Compound & Space group & System & Theory & Remark & Result & experimental value \\
\hline
H$_{4}$O$_{6}$P$_{2}$Sr & P$\bar{1}$ & - & r2SCAN+rVV10 & - & mean Bader charge on strontium atoms 1.71 e; mean Bader charge on hydrogen atoms 0.04 e; mean Bader charge on phosphorus atoms 3.66 e; mean Bader charge on oxygen atoms -1.53 e & - \\
AgLi$_{2}$NpO$_{6}$ & C2/m & - & r2SCAN meta-GGA & - & effective mass of holes in the b direction 1.5 m₀; effective mass of holes in a direction inclined at 15° to [10$\bar{1}$] 1.6 m₀; effective mass of holes in a direction inclined at 25° to [101] 2.5 m₀ & - \\
GaAl5N4P2 & P3m1 & neutral Al-on-P antisite (next to 4 Al), 36-atom cell & M05 & doubtful & calculated largest eigenvalue gap in the neighborhood of the Fermi level 0.679 eV; calculated gap between the highest occupied and lowest unoccupied levels 0.679 eV & - \\
α-tin(II) sulfide & Pnma & -1.5% uniaxial strain along [010] & AM05+SOC & - & calculated E$_{g}$ (direct) 1.116 eV & unstrained SnS (orthorhombic, Pnma): smallest direct gap = 1.3 eV (bulk) \\
Fe2Co8Ni & C2/m & - & r2SCAN + spin-orbit coupling & - & spin magnetization μ₀M 2.02 T & - \\
Pt$_{2}$SrTiZn & I$\bar{4}$m2 & - & r2SCAN meta-GGA & - & formation energy -0.80 eV atom⁻¹ & - \\
scandium niobate (ScNbO$_{4}$) & C2/m & - & DD-RSH-CAM & - & calculated band-gap energy 6.31 eV & ScNbO4 (monoclinic wolframite-type, P2/c): band gap = 4.8 eV (powder, UV-vis diffuse reflectance) \\
CrF$_{6}$Ni & R$\bar{3}$ & - & HSE06 hybrid DFT & - & lowest optical phonon frequency at Γ (imaginary shown as negative) 113.1 cm^-1 & - \\
Ir$_{2}$MgSn$_{2}$ & Pmmn & - & r2SCAN, intrinsic part, bands filled at 300 K & - & r2SCAN SHC 574 ħ/e S/cm; r2SCAN spin Hall conductivity with spin polarization parallel to the spin current 138 ħ/e S/cm & - \\
monolayer MoSi$_{2}$N$_{4}$ stacked on monolayer platinum diselenide & - & - & HSE06 with r2SCAN's spin-orbit shift & - & calculated energy gap of PtSe$_{2}$ 1.741 eV; calculated energy gap of MoSi$_{2}$N$_{4}$ 2.396 eV & - \\
Li$_{2}$MnS$_{4}$Zr & P2/m & - & r2SCAN meta-GGA & - & E_above_hull 30 meV/atom; cohesive energy 4.54 eV atom⁻¹; mass density 3.35 g/cm3 & - \\
WRhIr2 & Ama2 & - & r2SCAN meta-GGA & - & DOS(E$_{F}$) 0.58 per eV per atom & - \\
Ag$_{6}$F$_{12}$Th & R$\bar{3}$ & - & r2SCAN meta-GGA & - & DOS(E$_{F}$) 0.54 per eV per atom & - \\
AlAuB4 & P6/mmm & at 9 GPa & r2SCAN meta-GGA & - & average volume per atom 9.1 Å³/atom & - \\
orthorhombic sodium perchlorate & - & - & r2SCAN meta-GGA & - & average second-order on-site IFC of Na atoms 35 N/m; average second-order on-site IFC of Cl atoms 1354 N/m; average second-order on-site IFC of O atoms 355 N/m & - \\
CuMg$_{2}$O$_{8}$V$_{2}$ & P2$_{1}$/c & - & r2SCAN meta-GGA & - & B/G ratio 1.84; P-wave velocity V$_{P}$ 7.01 km/s; S-wave velocity V$_{S}$ 3.94 km/s; Debye sound velocity v$_{D}$ 4.38 km/s; T$_{D}$ 586 K; amorphous limit of the lattice thermal conductivity 1.7 W/(m·K) & - \\